{"formula": "BaSc₂S₄", "sg": "Pnma, no. 62", "xc": "r2SCAN", "r2SCAN-calculated gap in the absence of spin-orbit effects [eV]": 1.67}
{"formula": "SrCu2O4", "sg": "I41/a", "xc": "r2SCAN", "r2SCAN-calculated gap in the absence of spin-orbit effects [eV]": 1.02}
{"formula": "RbNaCd₃S₄", "sg": "Cm, no. 8", "xc": "r2SCAN", "r2SCAN-calculated gap in the absence of spin-orbit effects [eV]": 1.79}
{"formula": "Sc(NH₃)Cl₃", "sg": "P-1, no. 2", "xc": "r2SCAN", "r2SCAN-calculated gap in the absence of spin-orbit effects [eV]": 4.17}
{"formula": "Cs4BiSbCl12", "sg": "I41/amd", "xc": "r2SCAN", "r2SCAN-calculated gap in the absence of spin-orbit effects [eV]": 0.75}
{"formula": "Rb₂PbBr₆", "sg": "Fm-3m, no. 225", "xc": "r2SCAN", "r2SCAN-calculated gap in the absence of spin-orbit effects [eV]": 0.38}
{"formula": "Tl3Bi(PO4)2", "sg": "P-3m1", "xc": "r2SCAN", "r2SCAN-calculated gap in the absence of spin-orbit effects [eV]": 3.97}
{"formula": "C₁₁H₁₃CrNO₅S", "sg": "P-1, no. 2", "xc": "r2SCAN", "r2SCAN-calculated gap in the absence of spin-orbit effects [eV]": 2.29}
{"formula": "tetragonal HfO₂", "lab value": "HfO2 (monoclinic, P21/c): band gap = 6.0 eV (approximate)", "xc": "r2SCAN", "r2SCAN-calculated gap in the absence of spin-orbit effects [eV]": 5.27}
{"formula": "C₈H₇Br₃N₂O₃", "sg": "P-1, no. 2", "xc": "r2SCAN", "r2SCAN-calculated gap in the absence of spin-orbit effects [eV]": 3.34}
{"formula": "CsRbAs2S4", "sg": "C2", "xc": "r2SCAN", "r2SCAN-calculated gap in the absence of spin-orbit effects [eV]": 2.14}
{"formula": "CsTlCl₃", "sg": "I4/m, no. 87", "lab value": "CsTlCl3 (perovskite): optical gap = 2.5 eV (approximate value)", "xc": "r2SCAN", "r2SCAN-calculated gap in the absence of spin-orbit effects [eV]": 1.34}
{"formula": "Cd3ZnO4", "sg": "P-43m", "lab value": "Cd3ZnO4 (alloy, Fm-3m): optical gap = 2.8 eV", "xc": "r2SCAN", "r2SCAN-calculated gap in the absence of spin-orbit effects [eV]": 0.20}
{"formula": "C11H13N5O4S", "sg": "P-1", "xc": "r2SCAN", "r2SCAN-calculated gap in the absence of spin-orbit effects [eV]": 3.21}
{"formula": "InTaCl₆", "sg": "R-3m, no. 166", "xc": "r2SCAN", "r2SCAN-calculated gap in the absence of spin-orbit effects [eV]": 2.48}
{"formula": "Sc₂Te₃", "sg": "Fddd, no. 70", "xc": "r2SCAN", "r2SCAN-calculated gap in the absence of spin-orbit effects [eV]": 0.26}
{"formula": "KAuH₂F₈", "sg": "C2/m, no. 12", "xc": "r2SCAN", "r2SCAN-calculated gap in the absence of spin-orbit effects [eV]": 2.73}
{"formula": "La₂BiAs₃", "sg": "Imm2, no. 44", "xc": "r2SCAN", "r2SCAN-calculated gap in the absence of spin-orbit effects [eV]": 0.29}
{"formula": "KHg₂InSe₄", "sg": "I222, no. 23", "xc": "r2SCAN", "r2SCAN-calculated gap in the absence of spin-orbit effects [eV]": 1.57}
{"formula": "C11H18F3NO3", "sg": "P21/m", "xc": "r2SCAN", "r2SCAN-calculated gap in the absence of spin-orbit effects [eV]": 4.17}
{"formula": "ZnIn2Cl2F2", "sg": "C2/m", "xc": "r2SCAN", "r2SCAN-calculated gap in the absence of spin-orbit effects [eV]": 1.76}
{"formula": "ZnCrO₄", "sg": "Cmcm, no. 63", "xc": "r2SCAN", "r2SCAN-calculated gap in the absence of spin-orbit effects [eV]": 2.24}
{"formula": "SnN2Se2", "sg": "C2/m", "xc": "r2SCAN", "r2SCAN-calculated gap in the absence of spin-orbit effects [eV]": 1.08}
{"formula": "Cs2Zn(SO4)2·6H2O", "sg": "P21/c", "xc": "r2SCAN", "r2SCAN-calculated gap in the absence of spin-orbit effects [eV]": 5.57}